Simulation summary

Y-Rh-Ir compound Y₄RhIr₂ [R3̄m, no. 166] by r2SCAN meta-GGA → volume 22.4 A^3/atom
ordered Mg₀.₅Cd₀.₅O [R3m, no. 160], under 4 GPa pressure by MACE-MPA-0 (machine-learned potential) → volume 14.0 A^3/atom
orthorhombic tridymite (silicon(IV) oxide) [C222₁, no. 20] by PET-OMat-S (machine-learned potential) → volume 15.6 A^3/atom [expt.: volume = 15.08 Å³/atom (diffraction)]
Y-Fe-Ni compound Y₂FeNi₂ [Cmce, no. 64] by r2SCAN meta-GGA → volume 18.2 A^3/atom
erbium cobalt phosphide (Er₆Co₃₀P₁₉) [P6̄, no. 174] by r2SCAN meta-GGA → volume 11.8 A^3/atom
strontium calcium molybdenum oxide (SrCaMoO₅) [P2₁2₁2₁, no. 19] by r2SCAN meta-GGA → volume 13.2 A^3/atom
KBS₄O₁₂Cl₄ [Cc, no. 9] by r2SCAN meta-GGA → volume 18.9 A^3/atom [expt.: volume = 18.45 Å³/atom (diffraction)]
NaLi₂Zr₃Rh₃Sn₃ [Imm2, no. 44], under 12 GPa pressure by HSE06 hybrid DFT → volume 15.7 A^3/atom
Hf3TiPd2 [P4mm] by r2SCAN meta-GGA → volume 18.5 A^3/atom
lithium manganese oxide (Li₃Mn₉O₁₆) [C2, no. 5] by r²SCAN+U → volume 10.3 A^3/atom
Mg3Ag2Zn4 [C2/m] by r2SCAN meta-GGA → volume 17.2 A^3/atom
rubidium sodium iridium oxide (Rb₃NaIrO₄) [C2/c, no. 15] by r2SCAN meta-GGA → volume 20.8 A^3/atom
C₂₄H₁₂B₂N₄S₄ [P1̄, no. 2], under 1.5 GPa pressure by HSE06+D3(BJ) → volume 11.1 A^3/atom [expt.: C24H12B2N4S4 (P-1) at ambient pressure: volume = 12.65 Å³/atom (173 K, diffraction)]
ScCm2NbO7 [Imma] by r2SCAN meta-GGA → volume 13.3 A^3/atom
Rh2Au2Zn3 [I4/mmm] by r2SCAN meta-GGA → volume 14.5 A^3/atom
chalcopyrite copper indium selenide by r2SCAN meta-GGA → volume 24.6 A^3/atom [expt.: volume = 24.26 Å³/atom (diffraction)]